DFT results

- In4Sn3O12 in P1: r2SCAN meta-GGA distance to the next valence band 0.02 eV
- Sr(ClO3)2 in Fdd2, electrons as charge carriers: r²SCAN + SOC highest power factor over relaxation time (300 K) 10 ×10¹⁰ W/(m K² s), highest power factor over relaxation time (600 K) 17 ×10¹⁰ W/(m K² s), highest power factor over relaxation time (900 K) 18 ×10¹⁰ W/(m K² s)
- Zn3GeTe2F6 in C2: r2SCAN meta-GGA energy above hull 44 meV/atom, cohesive energy 3.42 eV/atom, density 5.19 g/cm³, formation energy with spin-orbit coupling -1.910 eV/atom
- Sc4AsP2Se in P2/m: r2SCAN meta-GGA elastic constant (C11) 184 GPa, elastic constant (C12) 48.1 GPa, elastic constant (C13) 59.5 GPa, elastic constant (C22) 184 GPa, elastic constant (C23) 60.5 GPa, elastic constant (C33) 171 GPa
- Rb3TbSc2Se6 in C2/m: HSE06 hybrid DFT (remark: 4f levels left out) theoretical least direct gap 3.04 eV
- K2InUBr6 in C2/m: HSE06 hybrid DFT sizes of the largest moments within atomic spheres (U) 2.78 μB
- tetragonal Mn2Sb in P4/nmm: r²SCANh volume 19.8 Å³/atom; vs experiment: volume = 18.17 Å³/atom (diffraction)
- Sr2Ge3O8 in C2/m: HSE06 hybrid DFT theoretical least direct gap 5.06 eV
- LiCo2Ge in Fm-3m, (111) surface, terminated by a half-occupied layer of Li, with Co beneath: r2SCAN meta-GGA tensile surface stress averaged over directions -1.7 N/m
- melt-quenched amorphous Ge21Sn12Se67: r²SCAN+rVV10 (remark: a learned potential made the glass) harmonic heat capacity (500 K) 0.297 J/(g K), harmonic heat capacity (600 K) 0.299 J/(g K)
- VMo2C2 in R-3m: r2SCAN meta-GGA spread of the superconducting gap over the Fermi surface in r2SCAN, with any correction for spin-orbit coupling 50 %, London penetration depth without defects in r2SCAN, with any correction for spin-orbit coupling 50 nm, coherence length without defects in r2SCAN, with any correction for spin-orbit coupling 59 nm, product of λ and the phonons' mean square energy in r2SCAN, with any correction for spin-orbit coupling 862 meV², logarithmic mean energy of the phonons that couple in r2SCAN, with any correction for spin-orbit coupling 25.3 meV
- NbSn2/AlN(0001): r²SCAN with HSE06 band edges (remark: this method failed its lab check) electron barrier 2.05 eV, hole barrier 3.56 eV
- Ba3Bi4O9 in R32: MACE-MPA-0 (machine-learned potential) lowest optical phonon at the zone centre (negative if imaginary) 40.61 cm⁻¹
- Ba4CoRe2O12 in R-3m: HSE06 hybrid DFT sizes of the largest moments within atomic spheres (Co) 2.67 μB
- LaSi2 in P6/mmm, (10-11) surface: r2SCAN meta-GGA surface energy 0.70 J/m2
- Mn2OF2 in P1: r²SCAN+U volume 12.8 Å³/atom
- Fd-3m Si(100) on F-43m InAs(100): r²SCAN+rVV10 shortest distance across 2.33 Å
- Ta(110) coating on TiAl-ended antiperovskite-structured Ti3AlN(111): r²SCAN+rVV10 work of separation 4.86 J/m², work of adhesion (at most twice the metal's surface energy) 4.86 J/m², contact angle 45.6 degrees, spacing 2.29 Å
- Sn3(AsO4)F3 in R3: r2SCAN meta-GGA bulk over shear modulus 1.29, longitudinal sound speed 2.61 km/s, transverse sound speed 1.61 km/s, mean sound speed 1.78 km/s, Debye temperature 200 K, minimum lattice thermal conductivity 0.47 W/(m K)
- SnO2 in Pnma: r²SCAN shifted to the HSE06 gap onset of direct absorption at 1 per μm 3.86 eV, theoretical onset above band gap 0.66 eV, onset of direct absorption at 10 per μm 4.97 eV, direct absorption at 589 nm 0.00 per μm, efficiency of an ideal solar cell 0.5 μm thick by direct absorption 1.1 %
- ordered Mg0.5Hg0.5Se in I-42d, +2% uniaxial strain along [001], other dimensions held: DFT (PBEsol) energy relative to the unstrained cell 2.089 meV/atom, uniaxial stress, positive in tension 1.213 GPa
- CaCO3(10-14)/SrCO3(100): r²SCAN+rVV10 work of separation 0.884 J/m², shortest distance across 2.38 Å, interface dipole 0.204 eV
- KAuSe in Cmcm, antisite Au on the K sublattice (Au_K), in the growth that favours it most: r²SCAN+rVV10 with HSE06 band edges formation energy with Fermi level at valence band top (charge 0) 0.42 eV, formation energy with Fermi level at valence band top (charge -1) 2.96 eV, formation energy with Fermi level at valence band top (charge -2) 4.79 eV
- Ca2NiN2 in I4/mmm: HSE06 hybrid DFT theoretical band gap 2.46 eV
- Bi7Sb in R3m: HSE06 hybrid DFT theoretical band gap 0.00 eV
- Zn3PBr2Cl in Pm: r²SCAN+rVV10 shifted to the HSE06 gap refractive index at long wavelengths 2.11, electronic permittivity 4.44, refractive index at 589 nm 2.19, birefringence at long wavelengths 0.040, birefringence at 589 nm 0.052, Abbe number 16
- BaAu2GeS4 in I222: r²SCAN+rVV10 (remark: without LO-TO splitting) highest zone-center phonon frequency 375 cm-1
- Bi3ScS6 in P21/m: r²SCAN+rVV10 elastic constant (C44) 14.1 GPa, elastic constant (C55) 11.9 GPa, elastic constant (C66) 5.5 GPa, elastic constant (C15) -3.8 GPa, elastic constant (C25) 3.7 GPa, elastic constant (C35) 1.0 GPa
- La2V2N3 in C2/m: r2SCAN meta-GGA mean Bader charge (La) 1.34 e, mean Bader charge (V) 1.26 e, mean Bader charge (N) -1.73 e
- chalcopyrite ZnGeP2 in I-42d: DFT (PBEsol) elastic constant C44 66.07 GPa, Poisson's ratio (Hill average) 0.245, longitudinal speed of sound in a polycrystal 6.000 km/s, transverse speed of sound in a polycrystal 3.489 km/s, elastic Debye temperature 426.7 K; vs experiment: Debye temperature = 420 K (chalcopyrite)
- CsSrCrO4 in P2_1/m: r²SCAN+U electron density of states mass 3.2 m_e, effective density of conduction states at 300 K 1.4e+20 per cm³, distance to the next conduction band of its spin 0.14 eV, distance to the conduction bottom of the other spin 0.80 eV, hole mass 8.4 m_e, hole density of states mass 5.3 m_e
- Mg2SnSiP4 in I-4, Al on Mg's site, site 2a at 0 0 0: HSE06 hybrid DFT (remark: further charges may be stable) transition level above valence band (+1/0) 2.28 eV, transition level below conduction band (+1/0) 0.06 eV